{"compound": "orthorhombic Sc₆Rh₅", "space_group": "Immm", "method": "r²SCAN", "compression modulus [GPa]": 125}
{"compound": "orthorhombic WCoSi", "space_group": "Ama2", "method": "r²SCAN", "compression modulus [GPa]": 304}
{"compound": "tetragonal VTiCN", "space_group": "I4₁md", "method": "GGA-PBEsol", "compression modulus [GPa]": 304}
{"compound": "monoclinic Cd₆SeS₃Te₂", "space_group": "C2", "method": "Stillinger-Weber (force field)", "compression modulus [GPa]": 51}
{"compound": "cubic Ca₆Mg₂N", "space_group": "Fm3̄m", "method": "r²SCAN", "compression modulus [GPa]": 28}
{"compound": "Cu2HgSnTe4", "space_group": "I-4", "method": "r2SCAN+rVV10", "compression modulus [GPa]": 52}
{"compound": "cubic Be₃Mn₄Si₃O₁₂S", "space_group": "P4̄3n", "method": "r2SCAN+U, Reuss's bound at 300 K", "compression modulus [GPa]": 119, "expt.": "bulk modulus 111 GPa (helvite, single crystal, single-crystal compression)"}
{"compound": "rhombohedral SbAsTeSe₂", "space_group": "R3m", "method": "r2SCAN+rVV10", "compression modulus [GPa]": 36}
{"compound": "Cu16Mg8Sn7RuTe32", "space_group": "I-42m", "method": "r2SCAN+rVV10", "compression modulus [GPa]": 51}
{"compound": "monoclinic Ca₂AgNi₂(AsO₄)₃", "space_group": "P2₁/c", "method": "r2SCAN+U", "compression modulus [GPa]": 106}
{"compound": "monoclinic Ag₂ZnTiS₃Te", "space_group": "Cm", "method": "GGA-PBEsol", "compression modulus [GPa]": 58}
{"compound": "m-Ag₂Mo₂O₇", "method": "r²SCAN", "compression modulus [GPa]": 66}
{"compound": "ZrCu2Al4", "space_group": "P21/m", "method": "r²SCAN", "compression modulus [GPa]": 115}
{"compound": "chalcopyrite CuInSe₂", "space_group": "I4̄2d", "method": "r2SCAN+rVV10", "compression modulus [GPa]": 65, "expt.": "bulk modulus 72 GPa (X-ray diffraction in a diamond anvil cell)"}
{"compound": "CuP2O6", "space_group": "C2/c", "method": "r²SCAN", "compression modulus [GPa]": 41}
{"compound": "monoclinic Sc(HPO₄)(H₂PO₄)·H₂O", "space_group": "P2₁/c", "method": "r²SCAN", "compression modulus [GPa]": 28}